{"formula": "Au1 Fe1 Ga2 Rh4", "sg": "#123", "case": "ε_biax = -3% in the (001) plane", "xc": "DFT-LDA", "calculated E_g [eV]": 0.00}
{"formula": "ordered Sr3Al2As0.5P3.5", "sg": "#1", "xc": "HSE", "calculated E_g [eV]": 1.99}
{"formula": "VPtTe4", "sg": "P2/m", "xc": "PBEsol+SOC", "calculated E_g [eV]": 0.00}
{"formula": "In2TeS", "sg": "Ima2", "case": "+2.4% biaxial strain in the (001) plane, other dimensions held", "xc": "HSE", "calculated E_g [eV]": 0.61}
{"formula": "Br6 Rb1 Ta1", "sg": "#166", "xc": "HSE", "calculated E_g [eV]": 2.92}
{"formula": "Eu4OI6", "sg": "P63mc", "xc": "HSE", "calculated E_g [eV]": 3.21}
{"formula": "Ba2Au(PO4)2", "sg": "C2/m", "xc": "HSE", "calculated E_g [eV]": 2.37}
{"formula": "In1 O3 Sn1", "sg": "#162", "xc": "HSE12", "calculated E_g [eV]": 2.59}
{"formula": "Ni6 Sn1 Ta1", "sg": "#123", "case": "ε_biax = +2% in the (110) plane", "xc": "EV93", "calculated E_g [eV]": 0.00}
{"formula": "Cu5 Pd6 Zr1", "sg": "#65", "xc": "r²SCAN", "calculated E_g [eV]": 0.00}
{"formula": "Nb1 Si8 V1 W2", "sg": "#123", "xc": "BEEF-vdW", "calculated E_g [eV]": 0.00}
{"formula": "ordered BaS0.25Se0.75", "sg": "#65", "case": "ε_biax = -2.4% in the (100) plane", "xc": "B1WC", "calculated E_g [eV]": 2.80}
{"formula": "B2 Ni1", "sg": "#194", "xc": "HSE", "calculated E_g [eV]": 0.00}
{"formula": "Ba1 O8 P2 Se1", "sg": "#12", "case": "ε_biax = -1.5% in the (001) plane", "xc": "HSE", "calculated E_g [eV]": 4.30}
{"formula": "Hg1 Na1 Ti1", "sg": "#11", "xc": "r²SCAN", "calculated E_g [eV]": 0.00}
{"formula": "ordered NaAlTe1.5S0.5", "sg": "#63", "xc": "HSE", "calculated E_g [eV]": 2.46}
{"formula": "LaRh3B", "sg": "Pm-3m", "experiment": "band gap 0 eV (a metal, no gap)", "xc": "BLYP", "calculated E_g [eV]": 0.00}
{"formula": "C1 Cl1 F3 O3 S1", "sg": "#14", "xc": "r2SCAN+rVV10", "calculated E_g [eV]": 5.36}
{"formula": "Na2ZnGeSe4", "sg": "I-4", "xc": "HSE", "calculated E_g [eV]": 2.64}
{"formula": "Bi1 Ga2 Nb4 Rh4 Sb1", "sg": "#82", "xc": "HSE", "calculated E_g [eV]": 0.99}
{"formula": "As1 Fr1 Hg1", "sg": "#194", "xc": "HSE", "calculated E_g [eV]": 0.00}
{"formula": "P2 Sn1 Sr2", "sg": "#36", "xc": "SOGGA11-X", "calculated E_g [eV]": 2.49}
{"formula": "Na2PdCr2O8", "sg": "P-1", "xc": "HSE", "calculated E_g [eV]": 2.47}
{"formula": "Ti2VSi3", "sg": "Amm2", "case": "-0.8% biaxial strain in the (100) plane", "xc": "DFT-LDA", "calculated E_g [eV]": 0.00}
{"formula": "ordered HgSe0.25S0.75", "sg": "#31", "xc": "HSEsol", "calculated E_g [eV]": 0.23}
{"formula": "ordered Si0.5Ge0.5", "sg": "#164", "case": "+1.5% biaxial strain in (0001), no Poisson relaxation", "experiment": "Si0.5Ge0.5 (alloy, amorphous): optical gap 1.45 eV (film, hydrogenated a-Si,Ge:H, about 50 at.% Ge, glow discharge, Tauc plot)", "xc": "HSE", "calculated E_g [eV]": 0.60}
{"formula": "Sb5 U3 Zr1", "sg": "#193", "xc": "r2SCAN+rVV10", "calculated E_g [eV]": 0.00}
{"formula": "Sn2Se3 (tin sesquiselenide)", "sg": "#167", "xc": "HSE", "calculated E_g [eV]": 0.00}
{"formula": "Sb2Se2Te", "sg": "R-3m", "case": "at 1.5 GPa", "xc": "HSE06+D3(BJ)", "calculated E_g [eV]": 0.51}
{"formula": "Fr4BiAsP4", "sg": "Fmm2", "xc": "r²SCAN", "calculated E_g [eV]": 0.63}
{"formula": "2H-tungsten disulfide", "sg": "#194", "experiment": "band gap 1.4 eV (bulk, indirect)", "xc": "DD-r2SCANH with spin-orbit coupling", "calculated E_g [eV]": 1.52}
{"formula": "S3 Sb1 Sc1", "sg": "#62", "xc": "r²SCAN", "calculated E_g [eV]": 1.71}